DFT results

InZn4PTe4 in R3m | HSE06+D3 | calculated band gap 1.46 eV
ordered Sr0.5Ca0.5ZnCl4 in I-4, +5.4% [001]/[110] shear strain | r2SCAN | calculated band gap 5.14 eV
IrPt3Rh4 in R-3m | PBEsol | calculated band gap 0.00 eV
PbSi4C5 in P3m1 | HSE06 | calculated band gap 0.81 eV
ordered BaTe0.75Se0.25 in Pm-3m, cell parameters taken from Ba4PoTe3 | HSE06 | calculated band gap 2.51 eV
Cr2ErSi2 in I4/mmm | r2SCAN (remark: 4f levels left out) | calculated band gap 0.00 eV
PdBaGe in P213, (001) face, 10.1 Å slab | HISS | calculated band gap 0.00 eV
MoNb3Ta2 in Cmmm | r2SCAN | calculated band gap 0.00 eV
Mo2Nb in P4/mmm | PBEsol | calculated band gap 0.00 eV
CuIrFe2 in Cmmm | HSE06 | calculated band gap 0.00 eV
NiCuSb in F-43m | HSE06 | calculated band gap 0.00 eV
(V0.875Ga0.125)2O3 in C2/c, random substitutional alloy | HSE06 | calculated band gap 2.23 eV
AlAgZr2 in P4/mmm, +1.5% [110] uniaxial strain | LDA | calculated band gap 0.00 eV
cubic BaF2 in Fm-3m | HSE06 | calculated band gap 8.83 eV; vs expt.: band gap = 10.5 eV
Cu2BaSe2 in I4/mmm | B3LYP | calculated band gap 1.75 eV; vs expt.: Cu2BaSe2 (Pnma): band gap = 1.8 eV (powder, 295 K, diffuse reflectance)
ScBi3Se6 in P21/m, (010) surface, 4.0 Å film | HSE06 | calculated band gap 1.89 eV
PbHgSTe in Pmm2 | r2SCAN+SOC | calculated band gap 0.69 eV
LuInN2 in R-3m | HSE06 | calculated band gap 2.58 eV
Cs2InBiI6 in R3, on the lattice of Rb2InBiI6 | LDA | calculated band gap 0.76 eV
ordered ZrZnIn0.5Ga0.5 in P-6m2 | r2SCAN | calculated band gap 0.00 eV
Cs2SiP2 in Ibam | HSE06 | calculated band gap 2.04 eV
Ag3Y2CsS5 in Cmcm | r2SCAN | calculated band gap 2.01 eV
SnLaRbSe3 in P21/m | r2SCAN+rVV10 | calculated band gap 1.22 eV
NaLiTlBr3 in P21/m | HSE06 | calculated band gap 4.47 eV